DFT results

Ca2Hf7O16 (space group R-3) / DFT-r2SCAN / axial strain εa (%) at a volume strain of 1% 0.33 / axial strain εc (%) at a volume strain of 1% 0.34
Au2Ge3Sr2 (space group P21/m, #11), neutral V_Ge (3-fold site), 28-atom supercell / r2SCAN+SOC / near-Fermi-level density of states (DOS, window half-width ≈ 0.4 eV) 0.352 states/eV per atom
BiInO3 (bismuth indate) (space group Pnma, #62), holes in the valence band / r2SCAN + SOC / Seebeck coefficient at 300 K and a carrier concentration of 1e+18 cm⁻³ 697 uV/K / Seebeck coefficient at 300 K and a carrier concentration of 1e+19 cm⁻³ 498 uV/K / Seebeck coefficient at 300 K and a carrier concentration of 1e+20 cm⁻³ 303 uV/K / Seebeck coefficient at 300 K and a carrier concentration of 1e+21 cm⁻³ 127 uV/K
AuHf6In (space group Pm-3, #200) / DFT-r2SCAN / bulk elastic modulus 121 GPa
AgAuCu (space group I4mm, #107) / DFT-r2SCAN / length of lattice vector a 2.876 Å / lattice parameter c 11.20 Å / calculated density 13.20 g/cm³ / average nearest-neighbour interatomic distance 2.676 Å
HfSiO4 with a largely disordered Ba3Y metal gate, with 2 interfacial O atoms per nm² / r2SCAN with HSE06 band edges (remark: a learned potential made the glass; doubtful) / barrier height ΦBp 5.196 eV
Ag4Zn (space group I4/m, #87) / DFT-r2SCAN / electric field gradient (EFG) Vzz at silver nuclei 1.08 ×10²¹ V/m² / EFG asymmetry (Ag) 0.82 / electric field gradient (EFG) Vzz at zinc nuclei 0.28 ×10²¹ V/m² / EFG asymmetry (Zn) 0.00 / size of the Zn NMR quadrupolar coupling CQ 0.823 MHz / position of the highest-frequency peak in the zinc NQR spectrum 0.247 MHz
Mn3Ge (space group Pmmn) / DFT-r2SCAN / slope of ln(magnetic moment) vs. ln(volume) 1.18
Al4As3Sb (space group R3m, #160) / mBJ / reciprocal of the direction-averaged inverse hole effective mass 0.312 m₀
Ca3PSb (space group Pmmn, #59), T = 300 K / r2SCAN+rVV10 / phonon frequency below which 50% of the heat is carried 65 cm^-1 / phonon frequency below which 90% of the heat is carried 199 cm^-1
RhTe2/monolayer α-In2Se3 (tetrahedral In down) junction / r2SCAN+rVV10 / work per unit area to rigidly separate the interface 0.296 J/m^2 / interfacial separation d_int 3.28 Å / WF of the contact 5.16 eV / sheet-induced vacuum level shift 1.15 eV
AlAs2Ga2N (space group Imm2, #44), under uniaxial strain of +2.25% in the [100] direction, other dimensions fixed / DFT-r2SCAN (remark: without LO-TO splitting) / highest Γ-point phonon frequency 459 cm^-1
O8P2SnSr(001) (space group C2/m, #12), differently terminated / r2SCAN+rVV10 (remark: may be polar) / surface energy γ 2.8 J/m^2
InGa2Al3As4Sb2 (space group Cm), +1.5% uniaxial strain along [100] / DFT-PBEsol / min. optical phonon freq. at Γ (imag. as negative) 40.69 cm^-1
AgLa2Te4 (space group P21/m, #11) / r2SCAN+rVV10 / N(EF) 0.11 per eV per atom
PbZn2O3 (space group Immm), at 10 GPa / DFT-HSE06 / theoretical bandgap energy 2.8 eV
Ag2OSr4 (space group I4/mmm, #139) / DFT-r2SCAN / volume per atom 30 Å^3/atom
CuIr, (100)-oriented film, ~11 Å thick ({111} of the parent cubic lattice), outermost Cu replaced by Ag / DFT-HSE06 / E_vac − EF 5.1 eV
Bi2CdK2Mg (space group P-4m2, #115) / PET-OMAD-S (machine-learned potential) / volume per atom 33 Å^3/atom
HfReSi (space group P-62m), (10-10) surface / DFT-r2SCAN / E_vac − EF 4.2 eV
MoMnGa (space group I4mm) / DFT-r2SCAN / ρλ product along the least favorable axis 596 ×10⁻¹⁶ Ω m²
Ba2Ag4AuGa3 (space group P-4m2) / DFT-r2SCAN / dNN(Ag–Ga) 2.65 Å / dNN(Ag–Au) 2.78 Å / dNN(Ba–Au) 3.49 Å
SrNb2O6 (strontium metaniobate) (space group Pbcn, #60) / DFT-HSE06 / theoretical bandgap energy 5.5 eV [expt.: SrNb2O6 (P21/c): band gap 4.18 eV (powder, UV-vis diffuse reflectance absorption edge)]
BaPt2 (space group Fd-3m, #227) / DFT-r2SCAN / Ba 5d contribution to N(EF) in states per eV per Ba atom 0.23 / Pt 5d contribution to N(EF) in states per eV per Pt atom 0.38